First-principles data

AlB2-type yttrium diboride in P6/mmm by MACE-MPA-0 (a learned potential that was trained on PBE), at its own relaxed structure and not DFT's -> formation energy -0.58 eV per atom
AlI3 in P21/c by revTPSS (remark: it relaxed far from the starting structure) -> formation energy -0.67 eV per atom; vs lab value: formation enthalpy = -313.8 kJ/mol (298.15 K, evaluated thermochemical table)
Zr2InB2 in Cmmm by r²SCAN -> formation energy -0.74 eV per atom
FrZn2F6 in P-31m by r²SCAN -> formation energy -2.40 eV per atom
LaSc4Au5 in P4/mmm by r²SCAN -> formation energy -0.85 eV per atom
CsSr4(BO3)3 in Ama2 by r²SCAN -> formation energy -2.97 eV per atom
AgCu2TaSe4 in P-42m by r2SCAN+rVV10 -> formation energy -0.53 eV per atom
MgRuGe2 in Cmcm by r²SCAN -> formation energy -0.27 eV per atom
(Bi0.75Cr0.25)2Te3 in R-3m, statistically disordered mixed crystal by r2SCAN+rVV10 -> formation energy -0.28 eV per atom
Sc2RhGa in P4/mmm by r²SCAN -> formation energy -0.83 eV per atom
FeCo6Ga3 in P21/m by r²SCAN -> formation energy -0.15 eV per atom
SrZr3CS5 in P2/m by r²SCAN -> formation energy -1.69 eV per atom
CoPt6Ge in Fmmm by r²SCAN -> formation energy -0.12 eV per atom
SrSnOSe2 in P212121 by r²SCAN -> formation energy -1.58 eV per atom
NiAu in P4/nmm by r²SCAN -> formation energy 0.09 eV per atom
Hf5Ru8In5 in I4/m by r²SCAN -> formation energy -0.45 eV per atom
Cs3ZnF5 in I4/mcm by r²SCAN -> formation energy -2.83 eV per atom
CsK7Si8 in Pa-3 by r²SCAN -> formation energy -0.11 eV per atom
W7Ir in Pm-3 by DFT-LDA -> formation energy 0.01 eV per atom
TaW2Ru in Fm-3m by r²SCAN -> formation energy 0.12 eV per atom
Gd3(BO3)S3 in P-1 by r²SCAN -> formation energy -2.83 eV per atom
Fe2CoNi8 in C2/m by r²SCAN -> formation energy -0.07 eV per atom
NaLiCa2Cl6 in R3, 1 + 1 superlattice by HSE -> formation energy -2.28 eV per atom
SrPb2Te3 in P-3m1 by MS0 -> formation energy -0.84 eV per atom